DFT results

formula & space group & case & functional & remark & result & lab value \\
\hline
Al2PSb & P-4m2 & -0.75% uniaxial strain along [001] & PBEsol on HSE06 bands with spin–orbit coupling & doubtful & directionally averaged electron mobility at 300 K 752.8 cm²/(V s); electron mobility parallel to the applied stress at 300 K 754.4 cm²/(V s); average electron mobility perpendicular to the stress at 300 K 752.0 cm²/(V s); orientation-averaged mobility of holes at 300 K 612.0 cm²/(V s); hole mobility parallel to the applied stress at 300 K 411.2 cm²/(V s) & - \\
zinc-blende ZnSe & - & - & PBEsol on HSE06 bands with spin–orbit coupling & - & directionally averaged electron mobility at 300 K 795.8 cm²/(V s); orientation-averaged mobility of holes at 300 K 76.77 cm²/(V s) & electron mobility 540 cm²/(V s) (300 K, drift mobility, purest material), hole mobility 28 cm²/(V s) (300 K, undoped) \\
AlBaGeH & No. 156 & -2% biaxial strain in the (0001) plane & PBEsol on HSE06 bands with spin–orbit coupling & - & directionally averaged electron mobility at 300 K 114.3 cm²/(V s); average in-plane electron mobility at 300 K (strain plane) 148.0 cm²/(V s); electron mobility μ_e normal to the strain plane at 300 K 46.85 cm²/(V s); orientation-averaged mobility of holes at 300 K 271.7 cm²/(V s); mean mobility of holes parallel to the strained plane at 300 K 369.9 cm²/(V s); μ_h,⊥ (⊥ to strained plane, T = 300 K) 75.28 cm²/(V s) & - \\
wurtzite SiC & - & at 10 GPa & PBEsol on HSE06 bands with spin–orbit coupling & - & directionally averaged electron mobility at 300 K 1596 cm²/(V s); electron mobility along the c axis at 300 K 2001 cm²/(V s); orientation-averaged mobility of holes at 300 K 121.2 cm²/(V s); μ_h,ab (300 K) 128.0 cm²/(V s); hole mobility along the c axis at 300 K 107.8 cm²/(V s) & SiC (4H, P63mc): electron mobility 1000 cm²/(V s) (along c, 298 K, light doping, 1e14 cm-3); SiC (4H, P63mc) at ambient pressure: hole mobility 120 cm²/(V s) (in the basal plane, 298 K), hole mobility 120 cm²/(V s) (along c, 298 K); SiC (phase not stated) at ambient pressure: electron mobility 1000 cm²/(V s), hole mobility 40 cm²/(V s) (single crystal, 300 K) \\
ordered ZnS₀.₅Te₀.₅ & No. 115 & -1.5% biaxial strain in the (001) plane & PBEsol on HSE06 bands with spin–orbit coupling & - & directionally averaged electron mobility at 300 K 531.2 cm²/(V s); average in-plane electron mobility at 300 K (strain plane) 508.2 cm²/(V s); electron mobility μ_e normal to the strain plane at 300 K 577.2 cm²/(V s); orientation-averaged mobility of holes at 300 K 206.7 cm²/(V s); mean mobility of holes parallel to the strained plane at 300 K 250.2 cm²/(V s); μ_h,⊥ (⊥ to strained plane, T = 300 K) 119.5 cm²/(V s) & - \\
rock-salt MgSe & Fm-3m & - & PBEsol on HSE06 bands with spin–orbit coupling & - & directionally averaged electron mobility at 300 K 147.0 cm²/(V s); orientation-averaged mobility of holes at 300 K 23.61 cm²/(V s) & - \\
zinc-blende GaP & F-43m & - & PBEsol on HSE06 bands with spin–orbit coupling & - & directionally averaged electron mobility at 300 K 278.6 cm²/(V s); average in-plane electron mobility at 300 K (strain plane) 278.6 cm²/(V s); electron mobility μ_e normal to the strain plane at 300 K 278.6 cm²/(V s); orientation-averaged mobility of holes at 300 K 239.6 cm²/(V s); mean mobility of holes parallel to the strained plane at 300 K 239.6 cm²/(V s); μ_h,⊥ (⊥ to strained plane, T = 300 K) 239.6 cm²/(V s) & electron mobility 150 cm²/(V s) (zincblende, 300 K), hole mobility 135 cm²/(V s) (295 K, Hall mobility) \\
ZnO & No. 216 & - & PBEsol on HSE06 bands with spin–orbit coupling & - & directionally averaged electron mobility at 300 K 311.7 cm²/(V s); electron mobility parallel to the applied stress at 300 K 311.7 cm²/(V s); average electron mobility perpendicular to the stress at 300 K 311.7 cm²/(V s) & ZnO (zincite, P63mc): electron mobility 200 cm²/(V s) (lattice mobility) \\
zinc-blende InP & No. 216 & +0.75% biaxial strain in the (111) plane & PBEsol on HSE06 bands with spin–orbit coupling & - & directionally averaged electron mobility at 300 K 3817 cm²/(V s); average in-plane electron mobility at 300 K (strain plane) 3846 cm²/(V s); electron mobility μ_e normal to the strain plane at 300 K 3761 cm²/(V s); orientation-averaged mobility of holes at 300 K 234.4 cm²/(V s); mean mobility of holes parallel to the strained plane at 300 K 112.4 cm²/(V s); μ_h,⊥ (⊥ to strained plane, T = 300 K) 478.5 cm²/(V s) & unstrained InP (F-43m): hole mobility 150 cm²/(V s) (low-field); unstrained InP (zincblende, F-43m): electron mobility 0.47 m²/(V s) (293 K) \\
wurtzite ZnS & No. 186 & - & PBEsol on HSE06 bands with spin–orbit coupling & - & directionally averaged electron mobility at 300 K 457.1 cm²/(V s); μ_e in the basal plane at 300 K 449.9 cm²/(V s); electron mobility along the c axis at 300 K 471.5 cm²/(V s); orientation-averaged mobility of holes at 300 K 40.99 cm²/(V s); μ_h,ab (300 K) 45.98 cm²/(V s); hole mobility along the c axis at 300 K 31.01 cm²/(V s) & ZnS (cubic, F-43m): hole mobility 0.001 m²/(V s) (298 K); ZnS (phase not stated): hole mobility 10 cm²/(V s) (single crystal, 300 K); ZnS (wurtzite, P63mc): electron mobility 165 cm²/(V s) (along c, drift mobility); ZnS (zincblende, F-43m): electron mobility 165 cm²/(V s) (300 K, intrinsic); ZnS (α, wurtzite, P63mc): electron mobility 165 cm²/(V s) (in the basal plane) \\
Mg₂SrN₂ & No. 164 & - & PBEsol on HSE06 bands with spin–orbit coupling & - & directionally averaged electron mobility at 300 K 277.7 cm²/(V s); μ_e in the basal plane at 300 K 254.2 cm²/(V s); electron mobility along the c axis at 300 K 324.7 cm²/(V s); average in-plane electron mobility at 300 K (strain plane) 254.2 cm²/(V s); electron mobility μ_e normal to the strain plane at 300 K 324.7 cm²/(V s) & - \\
AlCaSiH & No. 156 & - & PBEsol on HSE06 bands with spin–orbit coupling & doubtful & directionally averaged electron mobility at 300 K 160.4 cm²/(V s); μ_e in the basal plane at 300 K 217.8 cm²/(V s); electron mobility along the c axis at 300 K 45.46 cm²/(V s); average in-plane electron mobility at 300 K (strain plane) 217.8 cm²/(V s); electron mobility μ_e normal to the strain plane at 300 K 45.46 cm²/(V s) & - \\
AlH3 & R-3c & - & PBEsol on HSE06 bands with spin–orbit coupling & - & directionally averaged electron mobility at 300 K 636.1 cm²/(V s); μ_e in the basal plane at 300 K 438.4 cm²/(V s); electron mobility along the c axis at 300 K 1032 cm²/(V s); average in-plane electron mobility at 300 K (strain plane) 735.0 cm²/(V s); electron mobility μ_e normal to the strain plane at 300 K 438.4 cm²/(V s) & - \\
ScYN₂ & No. 156 & - & PBEsol on HSE06 bands with spin–orbit coupling & - & directionally averaged electron mobility at 300 K 75.20 cm²/(V s); μ_e in the basal plane at 300 K 66.17 cm²/(V s); electron mobility along the c axis at 300 K 93.25 cm²/(V s); orientation-averaged mobility of holes at 300 K 113.8 cm²/(V s); μ_h,ab (300 K) 62.58 cm²/(V s); hole mobility along the c axis at 300 K 216.1 cm²/(V s) & - \\
ordered Mg₀.₅Zn₀.₅O & No. 115 & +0.8% biaxial strain in the (100) plane & PBEsol on HSE06 bands with spin–orbit coupling & - & directionally averaged electron mobility at 300 K 196.0 cm²/(V s); average in-plane electron mobility at 300 K (strain plane) 199.8 cm²/(V s); electron mobility μ_e normal to the strain plane at 300 K 188.5 cm²/(V s) & - \\
BN & P-6m2 & at 3 GPa & PBEsol on HSE06 bands with spin–orbit coupling & - & directionally averaged electron mobility at 300 K 25.51 cm²/(V s); μ_e in the basal plane at 300 K 35.56 cm²/(V s); electron mobility along the c axis at 300 K 5.404 cm²/(V s); orientation-averaged mobility of holes at 300 K 63.83 cm²/(V s); μ_h,ab (300 K) 90.04 cm²/(V s); hole mobility along the c axis at 300 K 11.41 cm²/(V s) & BN (cubic, F-43m): hole mobility 500 cm²/(V s) (300 K, p-type, acceptor concentration 5e18 cm-3); BN (cubic, F-43m) at ambient pressure: electron mobility 200 cm²/(V s) (300 K), hole mobility 500 cm²/(V s) (300 K); BN (zincblende, F-43m): electron mobility 200 cm²/(V s) (n-type, highest achieved, donor density 6e16 cm-3) \\
MgO & No. 225 & +4.5% shear strain between [001] and [110] & PBEsol on HSE06 bands with spin–orbit coupling & - & directionally averaged electron mobility at 300 K 298.0 cm²/(V s) & unstrained MgO (rocksalt, Fm-3m): electron mobility 10 cm²/(V s) (300 K, Hall mobility) \\
Al₂GaScN₄ & No. 111 & +3.6% biaxial strain in the (001) plane & PBEsol on HSE06 bands with spin–orbit coupling & - & directionally averaged electron mobility at 300 K 817.8 cm²/(V s); average in-plane electron mobility at 300 K (strain plane) 806.5 cm²/(V s); electron mobility μ_e normal to the strain plane at 300 K 840.3 cm²/(V s) & - \\
ordered Sc₀.₅Al₀.₅N & No. 115 & - & PBEsol on HSE06 bands with spin–orbit coupling & doubtful & directionally averaged electron mobility at 300 K 276.8 cm²/(V s); μ_e in the basal plane at 300 K 295.9 cm²/(V s); electron mobility along the c axis at 300 K 238.7 cm²/(V s); average in-plane electron mobility at 300 K (strain plane) 295.9 cm²/(V s); electron mobility μ_e normal to the strain plane at 300 K 238.7 cm²/(V s) & - \\
rock-salt SrS & Fm-3m & - & PBEsol on HSE06 bands with spin–orbit coupling & - & directionally averaged electron mobility at 300 K 55.77 cm²/(V s) & - \\
Mg₂Si & No. 225 & +1.5% uniaxial strain along [001] & PBEsol on HSE06 bands with spin–orbit coupling & - & directionally averaged electron mobility at 300 K 499.4 cm²/(V s); electron mobility parallel to the applied stress at 300 K 590.3 cm²/(V s); average electron mobility perpendicular to the stress at 300 K 454.0 cm²/(V s) & unstrained Mg2Si (Fm-3m): electron mobility 400 cm²/(V s) (298 K) \\
ZnSr₂N₂ & No. 139 & - & PBEsol on HSE06 bands with spin–orbit coupling & - & directionally averaged electron mobility at 300 K 83.86 cm²/(V s); μ_e in the basal plane at 300 K 55.09 cm²/(V s); electron mobility along the c axis at 300 K 141.4 cm²/(V s) & - \\
w-AlN & - & -1% biaxial strain in the (0001) plane & PBEsol on HSE06 bands with spin–orbit coupling & - & directionally averaged electron mobility at 300 K 814.3 cm²/(V s); average in-plane electron mobility at 300 K (strain plane) 914.3 cm²/(V s); electron mobility μ_e normal to the strain plane at 300 K 614.2 cm²/(V s); orientation-averaged mobility of holes at 300 K 48.42 cm²/(V s); mean mobility of holes parallel to the strained plane at 300 K 19.46 cm²/(V s); μ_h,⊥ (⊥ to strained plane, T = 300 K) 106.3 cm²/(V s) & unstrained AlN (P63mc): electron mobility 426 cm²/(V s), hole mobility 14 cm²/(V s) (298 K) \\
zinc-blende CdTe & No. 216 & +2.4% uniaxial strain along [110] & PBEsol on HSE06 bands with spin–orbit coupling & - & directionally averaged electron mobility at 300 K 1288 cm²/(V s); electron mobility parallel to the applied stress at 300 K 1295 cm²/(V s); average electron mobility perpendicular to the stress at 300 K 1284 cm²/(V s); orientation-averaged mobility of holes at 300 K 135.3 cm²/(V s); hole mobility parallel to the applied stress at 300 K 86.81 cm²/(V s); average μ_h normal to the stress axis at 300 K 159.6 cm²/(V s) & CdTe (F-43m): hole mobility 100 cm²/(V s) (300 K, undoped); unstrained CdTe (F-43m): electron mobility 1000 cm²/(V s) (298 K) \\